First-principles data

Compound  Symmetry  Case  Theory  Refractive index at 589 nm with excitons  observed
α-gallium oxide  -  -  HSE06+BSE  2.087  Ga2O3 (R-3c): refractive index = 2.01 (film, 269 nm, at 633 nm, spectroscopic ellipsometry)
Ra3Sr3Se2O4  P-1  on the lattice of Ra3Sr3S2O4  HSE06+BSE  2.306  -
GaGeO3  P-31m  -2.4% uniaxial strain along [11-20]  HSE06+BSE  1.962  -
tetragonal Mg2GeO4 (magnesium orthogermanate)  I-42d  (001) in-plane biaxial strain of +3%, no out-of-plane cell relaxation  HSE06+BSE  1.796  unstrained Mg2GeO4 (Fd-3m): refractive index = 1.769 (powder, at 589 nm, grain immersion in white light)